{"compound": "amorphous Hf58Si27Ti15 oxide", "method": "r2SCAN+rVV10", "remark": "a learned potential made the glass", "gravimetric density [g cm⁻³]": 6.607, "E [GPa]": 113, "average cation CN": 5.54, "avg. bond length [Å]": 1.988, "formation energy relative to the pure elements [eV/atom]": -3.43}
{"compound": "Fm-3m ScSe(100) on Cmcm ScSi(001)", "method": "r2SCAN+rVV10", "work of separation W_sep [J/m²]": 1.41, "shortest nearest-neighbour distance across the interface [Å]": 2.65, "work function of the film minus that of the substrate [eV]": -0.71}
{"compound": "Y8Sb4AsSe3", "space_group": "R-3m", "method": "r2SCAN+rVV10", "average Bader volume per Y atom [Å3]": 16.4, "average Bader volume per Sb atom [Å3]": 40.1, "average Bader volume per As atom [Å3]": 34.9, "average Bader volume per Se atom [Å3]": 33.3}
{"compound": "ErVO4", "space_group": "I41/amd", "method": "optB86b-vdW", "elastic stiffness constant C33 [GPa]": 317, "elastic stiffness constant C44 [GPa]": 47.6, "elastic stiffness constant C66 [GPa]": 19.2, "measured": "C33 313 GPa (Brillouin scattering), C44 50.1 GPa (Brillouin scattering), C66 17.7 GPa (Brillouin scattering)"}
{"compound": "BeO", "space_group": "P42/mnm", "system": "at 10 GPa", "method": "PBEsol", "remark": "without LO-TO splitting", "highest phonon wavenumber at q = 0 (without LO–TO splitting) [cm-1]": 1001, "measured": "BeO (bromellite, P63mc) at ambient pressure: highest zone-centre phonon 1097 cm⁻¹ (Raman)"}
{"compound": "tetragonal HgZnS2", "space_group": "I-42d", "system": "calculated at 300 K", "method": "r²SCAN", "lattice component of thermal conductivity (κl) [W/mK]": 1.2, "lattice thermal conductivity κ_pure of isotopically pure material [W/mK]": 1.3, "phonon thermal conductivity κph in grains of size 100 nm [W/mK]": 0.90, "lattice contribution to the thermal diffusivity [mm²/s]": 0.73, "volumetric heat capacity at constant volume [MJ/(m³ K)]": 1.70, "Cv-weighted anharmonic phonon linewidth as % of frequency": 3.1}
{"compound": "Y3Mg3Ir2Al", "space_group": "P-62m", "method": "r²SCAN", "formation energy [eV/atom]": -0.52}
{"compound": "hexagonal Hf6RhGa2", "space_group": "P-62m", "method": "r²SCAN", "calculated band gap including spin-orbit coupling [eV]": 0.00}
{"compound": "triclinic Ge7Si9", "space_group": "P1", "method": "r²SCAN", "hole effective mass at 14 degrees from the crystallographic a direction [m₀]": 0.22, "mh at 14° to the (001) plane normal [m₀]": 0.30, "effective mass of holes at 3° to the ac-plane normal [m₀]": 0.38}
{"compound": "monoclinic TlCdSnCl5", "space_group": "C2/c", "method": "r2SCAN+rVV10", "formation energy [eV/atom]": -1.22}
{"compound": "tetragonal Sc2PdCu2", "space_group": "P4/mbm", "method": "HSE06", "calculated band-gap energy [eV]": 0.00}
{"compound": "monoclinic Ni3Te2", "space_group": "C2/m", "method": "r2SCAN+rVV10", "average Bader volume per Ni atom [Å3]": 11.7, "average Bader volume per Te atom [Å3]": 27.5}